rock-salt TiC (Fm-3m), +1.5% uniaxial strain along [001] by PBEsol => lowest optical phonon at the zone centre (negative if imaginary) 503.6 cm⁻¹, resistivity from phonons at 300 K (in the basal plane) 12.63 μΩ cm, resistivity from phonons at 300 K (along c) 13.60 μΩ cm, electron-phonon coupling constant λ 0.203, electrons' mean free path at 300 K 20.73 nm; vs lab value: unstrained TiC (Fm-3m): resistivity = 68 μΩ cm (295 K, handbook value); unstrained TiC (cubic, Fm-3m): resistivity = 52.5 μΩ cm
Zn2SiGeSe6 (R3), -1.5% uniaxial strain parallel to [0001] by HSE06+D3(BJ) => lowest optical phonon at the zone centre (negative if imaginary) 38.44 cm⁻¹
CaZnOTe (P6_3mc) by PET-OMAD-S (machine-learned potential) => lowest optical phonon at the zone centre (negative if imaginary) 46.67 cm⁻¹, mean lattice thermal conductivity at 300 K 3.569 W/(m K), lattice thermal conductivity across the c axis at 300 K 4.232 W/(m K), lattice thermal conductivity along the c axis at 300 K 2.242 W/(m K), mean lattice thermal conductivity at 300 K with a single isotope of each element 3.633 W/(m K)
Sc2SiTe (R-3m) by HSE03+SOC => lowest optical phonon at the zone centre (negative if imaginary) 132.9 cm⁻¹
YSAt (P2_1/m) by PBEsol => lowest optical phonon at the zone centre (negative if imaginary) 37.91 cm⁻¹, mean electronic relative permittivity 5.228, long-wavelength refractive index (mean over directions) 2.287
Mg2CdZnTe4 (Cm), +0.75% uniaxial strain parallel to [010] by r2SCAN => lowest optical phonon at the zone centre (negative if imaginary) 36.22 cm⁻¹, mean electronic relative permittivity 6.121, long-wavelength refractive index (mean over directions) 2.474
FeC2N2S2 (C2/m), +1.5% uniaxial strain parallel to [100] by r²SCAN+rVV10 (remark: not the ground state) => lowest optical phonon at the zone centre (negative if imaginary) 125.5 cm⁻¹
TiAlC2 (P4/mmm), keeping the HfAlC2 lattice by r2SCAN => lowest optical phonon at the zone centre (negative if imaginary) 173.1 cm⁻¹